First-principles data

* Sc2S2Se (space group R-3m): rVV10 lowest optical-branch frequency at the BZ center (negative for an imaginary mode) 79.27 1/cm
* BiSBr (space group P21/m), -0.8% biaxial strain in the (100) plane: r2SCAN+D3(BJ) theoretical minimum direct band gap 2.163 eV; vs measured: BiSBr (Pnma): smallest direct gap 2.25 eV (nanostructure, optical absorption)
* Be2Zn3SSe4 (space group I-4m2): PET-MAD-S 1.6 (machine-learned potential) lowest optical-branch frequency at the BZ center (negative for an imaginary mode) 61.69 1/cm
* CdPb3Sn2S6 (space group Pm), at 6 gigapascals: PBEsol lowest optical-branch frequency at the BZ center (negative for an imaginary mode) 20.95 1/cm
* Cd4HgZnS6 (space group P3m1): PBEsol effective mass of electrons 0.09 m0
* Co3Cu (space group P4/mmm): SevenNet-l3i5 (machine-learned potential) K_0 157 GPa
* BiZr2Se6 (space group C2/m): r2SCAN+rVV10 modulus of rigidity 12.9 GPa, Young's modulus 34.5 GPa, negative ratio of transverse to axial strain 0.34, density 5.94 g cm⁻³, hydrostatic bulk modulus 31.9 GPa, Ranganathan–Ostoja-Starzewski anisotropy index 8.9
* KCrSn2Br8 (space group P-1): r2SCAN+U+rVV10 Cr spin moment magnitude (with SOC) 2.90 Bohr magnetons, total spin magnetization with SOC 3.00 μB per formula unit
* α′-Ag3In: PBEsol+SOC (remark: without LO-TO splitting) maximum zone-center phonon frequency (no LO-TO splitting) 158 1/cm
* KSrUCl6 (space group P-31c): r2SCAN+U E_VBM − E_VBM(opposite spin) 3.29 eV, energy separation between the spin-up and spin-down conduction band minima 0.39 eV
* Y2CSe (space group R3m): r2SCAN convex hull distance ΔE_hull 72 meV/atom, atomisation energy per atom 5.93 eV/atom, density 5.50 g cm⁻³
* LaCu2Ge2 (space group P4/nmm): r2SCAN optical dielectric constant (real part, 633 nm) 0.95, imaginary part of the dielectric constant at a wavelength of 633 nm 17
* Zr2WReS8 (space group Pmm2): LDA mean density of states in a window of roughly ±0.4 eV centred on E_F 0.427 states/eV per atom
* SrMgAg2In2 (space group P-3m1), under biaxial strain of +1% in the (0001) plane: r2SCAN mean density of states in a window of roughly ±0.2 eV centred on E_F 0.401 states/eV per atom, mean biaxial stress (tension positive) 1.358 GPa
* a-B0.086C0.914:H (19 at.% H, 2.886 g/cc): r2SCAN+rVV10 (remark: a learned potential made the glass; the glass is under strong stress) harmonic lattice specific heat C_V at 100 K 0.0649 kJ/(kg K), harmonic lattice specific heat C_V at 150 K 0.182 kJ/(kg K), harmonic lattice specific heat C_V at 200 K 0.340 kJ/(kg K), harmonic lattice specific heat C_V at 250 K 0.521 kJ/(kg K), harmonic lattice specific heat C_V at 300 K 0.708 kJ/(kg K), harmonic lattice specific heat C_V at 400 K 1.06 kJ/(kg K)
* NbAu8Al2 (space group C2/m): r2SCAN EFG tensor eigenvalue V_zz for Nb 4.02 ×10²¹ V/m², magnitude of C_Q(Nb) 31.1 MHz, highest zero-field quadrupole resonance frequency of the Nb nuclei 5.16 MHz, EFG tensor eigenvalue V_zz for Al 1.81 ×10²¹ V/m², (V_xx − V_yy)/V_zz at the Al site 0.80